Calculated properties

## orthorhombic Ge₃Al₅ (space group Cmmm)
HSE06 results
remark: doubtful: it relaxed to a cell whose proportions differ from the given one's by over 8%
calculated band-gap energy: 0.0 eV

## tetragonal BeS (space group P4₂/mnm)
GW (G₀W₀@r²SCAN) results
calculated band-gap energy: 5.0 eV
measured: BeS (F-43m): band gap 5.5 eV

## monoclinic BiGa (space group C2/m)
HSE06 results
calculated band-gap energy: 0.0 eV

## hexagonal AlNbTiC (space group P-6m2)
r2SCAN results
calculated band-gap energy: 0.0 eV

## orthorhombic ScLaO₃
PBEsol results
calculated band-gap energy: 3.9 eV
measured: band gap 6.0 eV (onset of optical conductivity)

## trigonal Zn₂CaN₂ (space group P-3m1), using the r²SCAN-relaxed structure
HISS results
calculated band-gap energy: 2.6 eV
measured: band gap 1.9 eV (crystalline Zn2CaN2, powder, 300 K, optical absorption)

## 2H-WS2 (space group P63/mmc)
r²SCAN+rVV10 results
calculated band-gap energy: 1.1 eV
measured: band gap 1.3 eV (2H, indirect)

## Ag14InBi (space group P4/mmm)
r2SCAN results
calculated band-gap energy: 0.0 eV

## tetragonal Au₂YSi₂ (space group I4/mmm)
r2SCAN results
calculated band-gap energy: 0.0 eV

## monoclinic Ti₃Bi₄O₁₂ (space group Pc)
HSE06 results
calculated band-gap energy: 3.8 eV
measured: Ti3Bi4O12 (phase not stated): band gap 3.1 eV

## monoclinic Ni₃PdTi₂HfP₄ (space group Pm), (001) in-plane biaxial strain of -1%
PBEsol results
calculated band-gap energy: 0.0 eV

## ScAsS2 (space group P1)
r²SCANh results
calculated band-gap energy: 2.0 eV

## chalcopyrite-type CuPN₂, under biaxial strain of -2.4% in the (110) plane, other dimensions fixed
r2SCAN results
calculated band-gap energy: 2.1 eV

## cubic AgScCs₂F₆ (110) surface (space group Fm-3m), film thickness 6.3 Å
HSE06 results
calculated band-gap energy: 5.0 eV

## cubic MnK₃H₆ (space group Fm-3m)
r2SCAN results
calculated band-gap energy: 0.7 eV

## rhombohedral CuKCl₂ (space group R-3m), (0001) in-plane biaxial strain of +1%
WC results
calculated band-gap energy: 3.3 eV

## monoclinic HoSmRb₂Te₄ (space group P2/m)
HSE06 results
remark: 4f levels left out
calculated band-gap energy: 1.9 eV

## orthorhombic Co₂OF₃ (space group Cmcm)
HSE06 results
calculated band-gap energy: 2.4 eV

## rhombohedral AuMo₂C (space group R-3m), fixed Nb₂AuC cell
PBEsol results
calculated band-gap energy: 0.0 eV

## orthorhombic TlRbSe₃ (space group Cmc2₁)
HSE06 results
calculated band-gap energy: 1.2 eV

## h-MgO (space group P6₃/mmc)
HSE06 results
calculated band-gap energy: 5.0 eV
measured: MgO (Fm-3m): band gap 7.8 eV (direct)

## BaCaTe2 (space group R3m)
HSE06 results
calculated band-gap energy: 2.3 eV

## rhombohedral BaSiH₆ (space group R-3m)
HSE06 results
calculated band-gap energy: 3.0 eV

## orthorhombic Nb₂CaO₄ (space group Pbcn)
DD-RSH-CAM with spin-orbit coupling results
calculated band-gap energy: 2.4 eV